Calculated properties

At the PBEsol level, Zn2STe in R3m (+2.25% biaxial strain in the (0001) plane) shows a calculated direct band gap of 0.321 eV. At the GW (G₀W₀@PBE) level, GaP (+1.6% biaxial strain in the (001) plane, other dimensions held) shows a calculated direct band gap of 2.438 eV. In experiments on unstrained GaP (zincblende, F-43m), the smallest direct gap is 2.78 eV (300 K). At the PBEsol level, ordered In$_{0.5}$Al$_{0.5}$P in P$\bar{4}$m2, no. 115 (-1.2% uniaxial strain along [100]) shows a calculated direct band gap of 1.610 eV. As measured, In0.5Al0.5P (alloy, F-43m) has a smallest direct gap of 2.69 eV (film, 5 K). According to PBE, AlN (at 6 GPa) has a calculated direct band gap of 4.247 eV. In the lab, AlN (P63mc) at ambient pressure shows a band gap of 6.28 eV. At the HSE06 level, TiPtSi in F-43m shows a calculated direct band gap of 2.727 eV. According to HSE06@PBE, ilmenite NaSbO3 in R-3 has a calculated direct band gap of 4.700 eV. In experiments on it, the band gap is 3.6 eV (ilmenite). According to PBE, rhombohedral AlF$_{3}$ has a calculated direct band gap of 7.444 eV. In experiments on it, the band gap is 11.0 eV (approximate value). According to HSE06@PBE, GaAl2BN4 in I-42m (+0.8% biaxial strain in the (100) plane) has a calculated direct band gap of 4.320 eV. At the HSE06@PBE level, a sheet of Nb2O5 in P21/m (2 layers) shows a calculated direct band gap of 4.885 eV. As measured, bulk Nb2O5 (orthorhombic, Pbam) has a band gap of 3.5 eV. At the GW (G₀W₀@PBE) level, CSi in P3m1, no. 156 (+1.5% biaxial strain in the (0001) plane, other dimensions held) shows a calculated direct band gap of 3.213 eV. Measurements on unstrained CSi (3C, F-43m) find a smallest direct gap of 6.0 eV (298 K). According to GW (G₀W₀@PBEsol), Bi$_{2}$CaMg$_{2}$ in P$\bar{3}$m1, no. 164 (at 2 GPa) has a calculated direct band gap of 1.243 eV. At the PBE level, InN$_{4}$Y$_{3}$ in R$\bar{3}$m, no. 166 (+2.4% biaxial strain in the (0001) plane) shows a calculated direct band gap of 1.618 eV. At the PBEsol level, Al$_{3}$As$_{4}$B in R3m, no. 160 shows a calculated direct band gap of 0.344 eV. According to GW (G₀W₀@PBE), ordered Sc$_{0.5}$In$_{0.5}$N in R$\bar{3}$m, no. 166 (+1.5% biaxial strain in the (0001) plane) has a calculated direct band gap of 3.030 eV. According to HSE06@PBE, P-AuBr (+2% uniaxial strain along [100]) has a calculated direct band gap of 2.434 eV. At the PBE0@PBE level, α-Al$_{2}$S$_{3}$ shows a calculated direct band gap of 5.024 eV. When Al2S3 (P61) is measured, the band gap is 4.1 eV (α, 300 K). According to LDA, half-Heusler GeNiTi in F$\bar{4}$3m, no. 216 has a calculated direct band gap of 1.352 eV. At the PBE0 level, zinc-blende HgSe in F-43m (at 6 GPa) (remark: doubtful: the k-mesh, or the interpolation on it, may be too coarse) shows a calculated direct band gap of 0.554 eV. Experiment gives HgSe (F-43m) at ambient pressure a band gap of 0.0 eV (zero-gap material). According to HSE06, Mg3ZnO4 in P4/mmm (-1.6% biaxial strain in the (001) plane) has a calculated direct band gap of 5.426 eV. At the r2SCAN0 level, AgAuSe in Cmcm, no. 63 (on the lattice of AgAuS) (remark: doubtful: the k-mesh, or the interpolation on it, may be too coarse) shows a calculated direct band gap of 1.272 eV. According to PBEsol0, InSb (at 2 GPa) has a calculated direct band gap of 1.022 eV. Experimentally, InSb (sphalerite, F-43m) at ambient pressure has a band gap of 0.18 eV (at Γ). At the LDA level, OSSc$_{2}$Se(11$\bar{2}$0) surface in P6$_{3}$mc, no. 186 (3.6 Å film) shows a calculated direct band gap of 1.829 eV. According to PBE0, HfSnO4 in I41/amd has a calculated direct band gap of 4.792 eV. At the r2SCAN0 level, BeZnS2 in P-4m2 (-0.5% uniaxial strain along [100]) shows a calculated direct band gap of 5.122 eV.